formula	volume of the unit cell (measured)
SrAgP (P63/mmc, Z = 2, diffraction)	138.6 Å³, or 23.09 Å³ per atom
Ta3Ni2AlC (η-carbide type, Fd-3m, 112 atoms per cell)	1517 Å³, or 13.54 Å³ per atom